At the PBE+D3(BJ) level, a sheet of Bi2Sb2Se3Te3 (Cm, #8) (2-layer stack) shows a cleaving energy of 0.47 J/m2.
According to r²SCAN, TlInS2 (I-42d) has a crystal density of 5.57 g/cm^3, an energy relative to the most stable decomposition products of 43 meV per atom and a cohesive energy of 3.25 eV per atom.
According to HSE06@PBE, LiBeAs (lithium beryllium arsenide) (P4/nmm, #129) (cell parameters taken from LiBeP) has a calculated electronic band gap of 1.63 eV.
Experiment gives LiI (Fm-3m) a highest zone-centre phonon of 144 cm⁻¹ (film, far-infrared transmission). According to MACE-MPA-0 (machine-learned potential), LiI (Fm-3m) (+2% uniaxial strain along [001], other dimensions held) (remark: without LO-TO splitting) has a highest-frequency Γ mode without LO–TO splitting of 92 cm-1.
At the PBEsol level, ordered Mg0.5Zn0.5O (P4/mmm, #123) (+2.4% equibiaxial strain in (001)) shows a lattice parameter along the a axis of 3.074 Å, a cell length c of 4.154 Å, a crystal density of 5.148 g/cm^3, a mean nearest-neighbor separation of 2.077 Å, a shortest bond length from Mg to its first coordination sphere of 2.077 Å and a maximum first-shell Mg–neighbour separation r_max of 2.174 Å.
According to PBEsol, Mg2SiS4 (Fd-3m) has a lowest optical phonon frequency at Γ (imaginary shown as negative) of 101.8 cm-1, a Tr(κL)/3 at 300 K of 8.976 W m⁻¹ K⁻¹ and a mean κ_lat of the monoisotopic crystal at T = 300 K of 9.074 W m⁻¹ K⁻¹.
At the PET-OMat-S+D3(BJ) (machine-learned potential) level, a sheet of tungsten disulfide (P63/mmc, #194) (3-layer stack) shows a cleaving energy of 0.55 J/m2.
According to r²SCAN+U, Ni2Fe3F12 (nickel iron fluoride) (P2, #3) has a largest atom-resolved magnetic moment of 4.01 μ_B, a volume magnetization μ0M of 0.59 T and an energy change from FM to the most stable non-FM ordering of -50 meV per magnetic atom.
According to r²SCAN+rVV10, tungsten dioxydibromide (Fmm2, #42) has a calculated electronic band gap of 1.84 eV.
According to r²SCAN, Mn5RhPd2 intermetallic (R-3m, #166) has a largest atom-resolved magnetic moment of 4.02 μ_B, a volume magnetization μ0M of 1.34 T, an abs(P(EF)) of 19 % and an energy change from FM to the most stable non-FM ordering of -45 meV per magnetic atom.
At the r²SCAN+D3(BJ)-ATM level, a sheet of Hf2ZrSe6 (hafnium zirconium selenide) (P-31m, #162) (1 monolayer) shows a cleaving energy of 0.27 J/m2.
At the r²SCAN, of the electrons alone level, Be3ZnPo4 (I-42m) shows a real part of the refractive index of 2.998 and a n_max − n_min of 0.020.
According to PBEsol, LuCoGa5 intermetallic (P4/mmm, #123) has a net magnetization of 0.00 Bohr magnetons per atom.
In the lab, InCuS2 (I-42d) shows a volume of 21.04 Å³/atom (diffraction). At the LDA level, InCuS2 (indium copper sulfide) (P3m1, #156) shows a mean atomic volume of 18.3 A^3/atom.
At the r²SCAN level, LiCuPaO4 (lithium copper protactinium oxide) (Imma, #74) (remark: the magnetic order is undecided) shows a largest atom-resolved magnetic moment of 0.65 μ_B, a volume magnetization μ0M of 0.13 T and an energy change from FM to the most stable non-FM ordering of 0.0 meV per magnetic atom.
According to PBEsol+DMFT at 600 K, paramagnetic, BeCoO2 (beryllium cobalt oxide) (I-42d, #122) (double counting: following, kelvin: 600) has a PM-phase electronic gap within DMFT of 4.0 eV, a maximum persistent local magnetic moment along one axis in the paramagnetic state (DMFT) of 2.8 μ_B and a largest instantaneous local magnetic moment along one axis from DMFT of 2.87 μ_B.
According to r²SCAN, Ti5Sn3S (titanium tin sulfide) (P63/mcm, #193) has a crystal density of 6.49 g/cm^3, an energy relative to the most stable decomposition products of -32 meV per atom, a cohesive energy of 4.72 eV per atom and a density of states at the Fermi level of 0.61 per eV per atom.
At the PBE+D3(BJ) level, AlBNAs (P-6m2, #187) shows a bulk elastic modulus of 79 GPa.
At the a calculation of effective masses (r²SCAN on HSE06's structure, without spin-orbit coupling) level, chalcopyrite copper aluminum diselenide shows a mh* along the lightest direction of 0.77 m0, a mh* along the heaviest direction of 1.32 m0, an energy separation between the highest and second-highest valence bands at the VBM k-point of 0.16 eV, a smallest vertical gap to the next band up among states near the conduction band edge of 0.58 eV, a smallest energy separation to the next band among states near the valence band maximum of 0.08 eV and a direction-averaged effective mass of electrons or holes, whichever is heavier (r2SCAN) of 1.07 m0.
According to PBEsol0, InSi2VO8 (I-4m2, #119) has a calculated electronic band gap of 3.11 eV.
At the r²SCAN level, SrLa2Ni3Sn3 intermetallic (C2/m, #12) shows a crystal density of 6.93 g/cm^3, an energy relative to the most stable decomposition products of 30 meV per atom, a cohesive energy of 4.30 eV per atom and a density of states at the Fermi level of 0.64 per eV per atom.
According to PBE, Rh3Sn2S2 (rhodium tin sulfide) (R-3m, #166) (cell parameters taken from Ni3Sn2S2) has a density of electronic states g(E) within roughly 0.2 eV on either side of the Fermi level of 0.532 states/eV per atom.
According to r²SCAN+rVV10, In3AsTe2Br2 (P3m1, #156) has a net magnetization of 0.00 Bohr magnetons per atom.
According to r²SCAN, Cu3Zr5Te12 (copper zirconium telluride) (P-3m1, #164) has a transport spin polarization (negative if minority spins dominate) of 0.0 %, a smallest unscreened plasma frequency for any polarisation direction of 0.08 eV, a largest principal plasma frequency of 2.01 eV, a resistivity–mean free path product of 74.6 10⁻¹⁶ Ω m², a (ρλ)_min (best transport axis) of 49.8 10⁻¹⁶ Ω m² and an rms electron velocity at the Fermi level of 3.56 10⁵ m/s.
At the r²SCAN level, MgZnTi2O6 (magnesium zinc titanium oxide) (R3, #146) shows a mean atomic volume of 10.3 A^3/atom.
At the PBEsol level, LuAu2 intermetallic (I4/mmm, #139) (cell parameters taken from ScAu2) shows a room-temperature resistivity of 6.6 μΩ-cm.
In the lab, BiOBr (P4/nmm) shows a smallest direct gap of 3.0 eV (293 K, optical absorption). According to HSE06, tetragonal bismuth oxybromide has a calculated direct band gap of 3.30 eV.
According to r²SCAN, PaCoSi3H (I4mm, #107) has a crystal density of 7.91 g/cm^3, a cohesive energy of 4.96 eV per atom and a density of states at the Fermi level of 0.231 per eV per atom.
According to r²SCAN+rVV10, AgBrF4 (C2/m, #12) has a mean refractive index change per unit pressure of 38.36 10⁻³ per GPa, a maximum acousto-optical figure of merit n⁶p²/(ρv³) for longitudinal sound waves of 93.3 10⁻¹⁵ s³/kg and a maximum Brillouin figure of merit n⁷p²/(ρv) of 1462.7 10⁻⁹ m² s/kg.
In the lab, MgTe (F-43m) shows a band gap of 3.6 eV and a band gap of 3.5 eV (quoted in the Experimental column of Table 1). In the lab, MgTe (wurtzite, P63mc) shows a density of 3.85 g/cm³. At the HSEsol level, magnesium telluride (F-43m, #216) shows a calculated direct band gap of 3.25 eV, a calculated band gap in the presence of spin-orbit coupling of 2.96 eV, a crystal density of 3.80 g/cm^3 and an energy relative to the most stable decomposition products of -473 meV per atom.
At the r²SCAN+rVV10 level, the B_C defect in monoclinic sodium carbonate (1 out of 8) shows a net magnetic moment of the simulation cell (spin only) of 1 μ_B and a max. atomic spin moment ms of 0.218 μ_B.
According to r²SCAN, CsGaF4 (cesium gallium fluoride) (P4/mmm, #123) has an ε(0) of 7.8.